Computed values

HfTaN (Pmn2₁), on the lattice of HfZrN / r2SCAN+SOC / electronic DOS in a window of about ±0.2 eV centered on the Fermi energy 0.456 states/eV per atom
CaMgZnAl (F-43m), at 1.5 GPa / WC / electronic DOS in a window of about ±0.2 eV centered on the Fermi energy 0.294 states/eV per atom / average Fermi velocity 9.423 10⁵ m/s
NiCu₆ (R-3) / HSE06 / electronic DOS in a window of about ±0.2 eV centered on the Fermi energy 0.274 states/eV per atom / Hill-averaged shear modulus GH 52.49 GPa / polycrystalline Young's modulus (Hill) 139.8 GPa / c11 231.5 GPa / c12 107.7 GPa / c13 82.20 GPa
MgNi₄P₂ (R-3m), (11-20)-oriented surface, 9.4 Å film / HSE06 / electronic DOS in a window of about ±0.2 eV centered on the Fermi energy 0.386 states/eV per atom
HfTaSnTe₆ (P3m1) / LDA / electronic DOS in a window of about ±0.2 eV centered on the Fermi energy 0.525 states/eV per atom
Y₂AuMg (Fm-3m) / HSE06 / electronic DOS in a window of about ±0.2 eV centered on the Fermi energy 0.568 states/eV per atom / average Fermi velocity 5.541 10⁵ m/s
Ni5Al3 (Cmmm), +1% biaxial strain in the (100) plane / PBEsol / electronic DOS in a window of about ±0.2 eV centered on the Fermi energy 0.509 states/eV per atom / energy relative to the unstrained structure 1.425 meV/atom / ⟨σ∥⟩ (tension positive) 1.573 GPa
Cu2VS4 (P-42m), +0.8% biaxial strain in the (001) plane / r2SCAN+rVV10 / electronic DOS in a window of about ±0.2 eV centered on the Fermi energy 0.769 states/eV per atom
In₂B₂N₂SbAs (Cm) / PBEsol / electronic DOS in a window of about ±0.2 eV centered on the Fermi energy 0.109 states/eV per atom / Hill-averaged shear modulus GH 53.17 GPa / polycrystalline Young's modulus (Hill) 136.9 GPa / Poisson's ratio νH in the Hill approximation 0.287 / isotropic aggregate VP 5.352 km s⁻¹ / S-wave velocity of the polycrystalline material 2.925 km s⁻¹
ZrNb₃Al₂C₂ (P3m1), (11-20)-oriented surface, 4.7 Å film / r²SCAN / electronic DOS in a window of about ±0.2 eV centered on the Fermi energy 0.647 states/eV per atom
ScCuSi (P-62m) / MS1 / electronic DOS in a window of about ±0.2 eV centered on the Fermi energy 0.177 states/eV per atom
MgLa₃Y₂ (P4/mmm) / r²SCAN (remark: doubtful: it relaxed to a cell whose proportions differ from the given one's by over 8%) / electronic DOS in a window of about ±0.2 eV centered on the Fermi energy 1.409 states/eV per atom / Hill-averaged shear modulus GH 14.38 GPa / polycrystalline Young's modulus (Hill) 37.53 GPa / c11 52.84 GPa / c12 12.03 GPa / c13 30.40 GPa
La2AlSi2 (Immm), on the lattice of La2InSi2 / r²SCAN / electronic DOS in a window of about ±0.2 eV centered on the Fermi energy 0.669 states/eV per atom / ħω_p (directional average) 3.362 eV / ρ0λ averaged over transport directions 18.82 10⁻¹⁶ Ω m²
CoNi₃ (I4/mmm) / r²SCAN / electronic DOS in a window of about ±0.2 eV centered on the Fermi energy 1.143 states/eV per atom / average Fermi velocity 2.798 10⁵ m/s / near-EF spin polarization -76.75 % / maximum atom-resolved spin moment 1.962 Bohr magnetons [experiment: CoNi3 (Fm-3m): ordered moment = 1.9 μB (for Co, neutron diffraction)]
Hg2GaBi5 (Cm) / PBEsol / electronic DOS in a window of about ±0.2 eV centered on the Fermi energy 0.459 states/eV per atom
CaAlIn (I4/mmm) / WC / electronic DOS in a window of about ±0.2 eV centered on the Fermi energy 0.521 states/eV per atom
Zr₅Te₄ (I4/m), +1.6% biaxial strain in the (001) plane / PBEsol (remark: doubtful: the k-mesh, or the interpolation on it, may be too coarse) / electronic DOS in a window of about ±0.2 eV centered on the Fermi energy 0.616 states/eV per atom
NbTi₂Mo₃ (Amm2) / HISS / electronic DOS in a window of about ±0.2 eV centered on the Fermi energy 0.876 states/eV per atom
W₂RuB₂ (P4/mbm) / MS-B86bl / electronic DOS in a window of about ±0.2 eV centered on the Fermi energy 0.616 states/eV per atom
LaPd₂Al (Pmmn) / PBEsol (remark: doubtful) / electronic DOS in a window of about ±0.2 eV centered on the Fermi energy 0.524 states/eV per atom
CaZn₃In (I4mm), +1% biaxial strain in the (100) plane / r²SCAN / electronic DOS in a window of about ±0.2 eV centered on the Fermi energy 0.401 states/eV per atom / energy relative to the unstrained structure 0.949 meV/atom / ⟨σ∥⟩ (tension positive) 0.775 GPa
CdYZn₄ (P6/mmm), on the lattice of MgYZn4 / AM05 / electronic DOS in a window of about ±0.2 eV centered on the Fermi energy 0.442 states/eV per atom
PtTa2S2Se4 (P3m1), on the lattice of HfTa2S2Se4 / r2SCAN+rVV10 / electronic DOS in a window of about ±0.2 eV centered on the Fermi energy 0.723 states/eV per atom
Ti2V2Si2C (Cm), at 6 GPa / PBEsol / electronic DOS in a window of about ±0.2 eV centered on the Fermi energy 0.649 states/eV per atom
MnP-type WP (Pnma), +2% uniaxial strain along [100], other dimensions held / HSEsol / electronic DOS in a window of about ±0.2 eV centered on the Fermi energy 0.297 states/eV per atom
MgLa₂N₂ (I4/mmm), (110)-oriented surface, 10.6 Å film / r²SCAN / electronic DOS in a window of about ±0.2 eV centered on the Fermi energy 0.369 states/eV per atom
CrPt₃ (Pm-3m), on the lattice of CrAu3 / SCAN / electronic DOS in a window of about ±0.2 eV centered on the Fermi energy 1.497 states/eV per atom / average Fermi velocity 2.832 10⁵ m/s / near-EF spin polarization 48.94 % / maximum atom-resolved spin moment 3.471 Bohr magnetons [experiment: unstrained CrPt3 (Pm-3m): ordered moment = 2.88 μB (for Cr, polarized neutron diffraction)]
Hf4NbCN4 (R3m), on the lattice of Ti4NbCN4 / BEEF-vdW / electronic DOS in a window of about ±0.2 eV centered on the Fermi energy 0.260 states/eV per atom
InSb (P-6m2), on the lattice of InBi / mBEEF / electronic DOS in a window of about ±0.2 eV centered on the Fermi energy 0.549 states/eV per atom / average Fermi velocity 9.907 10⁵ m/s
TaNiSi (P-62m), (10-10)-oriented surface, 21.2 Å film / HSE06 / electronic DOS in a window of about ±0.2 eV centered on the Fermi energy 0.394 states/eV per atom
YZnAl (P63/mmc), -1.2% biaxial strain in the (0001) plane / r²SCAN (remark: doubtful: the average over energy may be far from the value at the Fermi level itself, and can even change the other way) / electronic DOS in a window of about ±0.2 eV centered on the Fermi energy 0.495 states/eV per atom
LuIrAl (P-62m), on the lattice of UIrAl / HSEsol / electronic DOS in a window of about ±0.2 eV centered on the Fermi energy 0.569 states/eV per atom